* ordered PbSn3Se3.5S0.5 (space group Cm, No. 8): PBEsol ΔEf -0.46 eV atom⁻¹
* Co3PtSe4S4 (space group C2/m, No. 12): MS-PBEl (remark: doubtful: it includes the strain energy of another functional's geometry) ΔEf -0.28 eV atom⁻¹
* Hf3PtSe6Te2 (space group P2/m, No. 10): r2SCAN+D3(BJ) ΔEf -1.16 eV atom⁻¹
* C4H9NO3 (space group P2_12_12_1, No. 19): r2SCAN+rVV10 ΔEf -0.54 eV atom⁻¹ [experiment: formation enthalpy = -776.3 kJ/mol, or -0.4733 eV/atom]
* ordered AlP0.4Sb0.6 (space group C2, No. 5): vdW-DF-C09 ΔEf -0.30 eV atom⁻¹
* C12H4Br4O2 (space group P2_1/c, No. 14): r2SCAN+rVV10 ΔEf 0.00 eV atom⁻¹
* Fe2P2O7 (space group P2_1/c, No. 14): r2SCAN+U ΔEf -2.23 eV atom⁻¹
* PbCl4 (space group I-42m, No. 121): LDA ΔEf -0.81 eV atom⁻¹